Within DFT (r2SCAN), Er3FeGe3 (Cmcm, #63) is found to have a distance to the convex hull of 89 meV per atom, an electronic DOS g(EF) of 0.53 per eV per atom, a bare electronic specific heat coefficient γ of 8.68 mJ/(mol K²), a ρ of 9.01 g/cm^3 and a net moment of the non-4f electrons of 2.55 μB per formula unit. Within first-order quasi-harmonic phonons in HSE06 (with r2SCAN's k-mesh correction), Co2O4Zn (Fd-3m, #227) is found to have an αL (directional avg., 300 K, HSE06) of 4.7 ppm/°C, a mean linear thermal expansion coefficient from 300 to 1000 K calculated with HSE06 of 6.5 ppm/°C, a thermodynamic Grüneisen parameter at 300 K calculated with the HSE06 hybrid functional of 1.07, a (∂P/∂T)_V at 300 K (HSE06) of 3.21 MPa/K, a HSE06 bulk modulus (Reuss average) at 300 K of 224.3 GPa and a constant-pressure heat capacity Cp at 300 K (HSE06) of 119.0 J/(mol K). ScCo (Pm-3m) was studied in PBEsol+DMFT, where its γ equals 3.314 mJ/(mol K²). In experiments on it, the Sommerfeld coefficient is 2.96 mJ/(mol K²) (CsCl type). Within DFT (r2SCAN), pyrochlore Cd2O7Sb2 is found to have a heat capacity at 50 K and constant volume of 38 J/(mol K), a heat capacity at 100 K and constant volume of 95 J/(mol K), a heat capacity at 200 K and constant volume of 170 J/(mol K), a heat capacity at 298 K and constant volume of 210 J/(mol K), a heat capacity at 600 K and constant volume of 254 J/(mol K) and a heat capacity at 1000 K and constant volume of 266 J/(mol K). Ba8In2Rh (C2/m, #12) was studied in DFT (r2SCAN), where its distance to the convex hull equals 51 meV per atom, its cohesive energy (E_coh) equals 2.70 eV atom⁻¹, its electronic DOS g(EF) equals 0.65 per eV per atom, its bare electronic specific heat coefficient γ equals 16.9 mJ/(mol K²) and its ρ equals 4.22 g/cm^3. Within DFT (r2SCAN), Pt3TiZn2 (P4/mmm, #123) is found to have a distance to the convex hull of 38 meV per atom, a cohesive energy (E_coh) of 4.89 eV atom⁻¹, an electronic DOS g(EF) of 0.36 per eV per atom, a bare electronic specific heat coefficient γ of 5.04 mJ/(mol K²), a ρ of 14.51 g/cm^3 and an E_form (SOC) of -0.752 eV atom⁻¹. Within DFT (r2SCAN), YAg2Ge2 (I4/mmm) is found to have a distance to the convex hull of 40 meV per atom, a cohesive energy (E_coh) of 3.92 eV atom⁻¹, an electronic DOS g(EF) of 0.20 per eV per atom, a bare electronic specific heat coefficient γ of 2.30 mJ/(mol K²) and a ρ of 7.62 g/cm^3. the Co2In3 (0001) surface (P-3m1, #164) (10.5 Å thick) was studied in PBEsol+DMFT, where its γ equals 20.360 mJ/(mol K²). Na2Sr2Tl (I4/mmm) was studied in DFT (r2SCAN), where its distance to the convex hull equals 19 meV per atom, its cohesive energy (E_coh) equals 1.79 eV atom⁻¹, its electronic DOS g(EF) equals 0.59 per eV per atom, its bare electronic specific heat coefficient γ equals 6.90 mJ/(mol K²), its ρ equals 3.58 g/cm^3 and its E_form (SOC) equals -0.243 eV atom⁻¹. LaO4V (I41/a, #88) (initialized in the I41/a phase) was studied in DFT-PBEsol, where its frequency of the lowest Γ-point optical mode (negative values denote imaginary frequencies) equals 104.8 cm^-1, its average linear CTE at 300 K equals 6.751 ppm/°C, its thermodynamic Grüneisen parameter γth at 300 K equals 1.148, its heat capacity Cp at 300 K equals 115.08 J/(mol K) and its entropy at 298.15 K equals 124.68 J/(mol K). In the lab, LaO4V (P21/c) shows a linear thermal expansion coefficient of 9.74 10⁻⁶/K (303 to 1173 K, high-temperature powder XRD). Within DFT (r2SCAN), AlLu3N (Pm-3m, #221) is found to have a frequency of the lowest Γ-point optical mode (negative values denote imaginary frequencies) of 91.33 cm^-1, an average linear CTE at 300 K of 8.063 ppm/°C, a thermodynamic Grüneisen parameter γth at 300 K of 1.356, a heat capacity Cp at 300 K of 114.90 J/(mol K) and an entropy at 298.15 K of 164.70 J/(mol K). Cr5Te (Cmmm, #65) (under 8 GPa) was studied in PBEsol+DMFT, where its γ equals 14.010 mJ/(mol K²). NaDyPd6O8 (Pm-3) was studied in DFT (r2SCAN), where its vibrational entropy at 50 K equals 21 J/(mol K), its vibrational entropy at 100 K equals 88 J/(mol K), its vibrational entropy at 200 K equals 227 J/(mol K), its vibrational entropy at 298 K equals 344 J/(mol K), its vibrational entropy at 600 K equals 589 J/(mol K) and its vibrational entropy at 1000 K equals 784 J/(mol K). Co4FeRe3 (I4/mmm, #139) was studied in PBEsol+DMFT, where its γ equals 45.104 mJ/(mol K²). Au4MnPd4 (I4/mmm, #139) was studied in DFT (r2SCAN), where its distance to the convex hull equals 14 meV per atom, its cohesive energy (E_coh) equals 3.93 eV atom⁻¹, its electronic DOS g(EF) equals 0.34 per eV per atom, its bare electronic specific heat coefficient γ equals 7.11 mJ/(mol K²), its ρ equals 14.61 g/cm^3 and its E_form (SOC) equals -0.240 eV atom⁻¹. AgGeS7Y3 (P63, #173) was studied in DFT (r2SCAN), where its heat capacity at 50 K and constant volume equals 73 J/(mol K), its heat capacity at 100 K and constant volume equals 164 J/(mol K), its heat capacity at 200 K and constant volume equals 247 J/(mol K), its heat capacity at 298 K and constant volume equals 272 J/(mol K), its heat capacity at 600 K and constant volume equals 293 J/(mol K) and its heat capacity at 1000 K and constant volume equals 296 J/(mol K).